Sodium's electron affinity is 0.55 eV.

Magnesium has no positive electron affinity: its atomic anion is unbound.

The element aluminum has an electron affinity of 0.43 eV.

The electron affinity of the silicon atom is 1.39 eV.

Phosphorus's electron affinity is 0.75 eV.

The electron affinity of sulfur is 2.08 eV.